HfMoN in P4/nmm / r²SCAN / lattice parameter a: 3.179 Å / c-axis length: 7.801 Å / ρ_calc: 12.15 g/cm³ / mean nearest-neighbour (NN) spacing: 2.229 Å
Fr3RbCu4 in No. 47, -0.5% biaxial strain parallel to (001) / r²SCAN / lattice parameter a: 4.289 Å / unit cell dimension b: 6.071 Å / c-axis length: 12.21 Å / ρ_calc: 5.270 g/cm³ / mean nearest-neighbour (NN) spacing: 3.673 Å / shortest Cu–neighbor distance in the first coordination shell: 3.614 Å
C4H3Cl2NS in No. 14, P = 3 GPa / r2SCAN+D3(BJ) / lattice parameter a: 3.844 Å / unit cell dimension b: 16.05 Å / c-axis length: 8.689 Å / ρ_calc: 2.083 g/cm³ / mean nearest-neighbour (NN) spacing: 1.327 Å / shortest N–neighbor distance in the first coordination shell: 1.296 Å; vs experimental value: C4H3Cl2NS (P21/c): a = 4.243, b = 17.151, c = 9.164 Å (single crystal, 293 K, single-crystal X-ray diffraction, on the paper's own axes)
ScRhCu4 in No. 216 / r²SCAN / lattice parameter a: 6.815 Å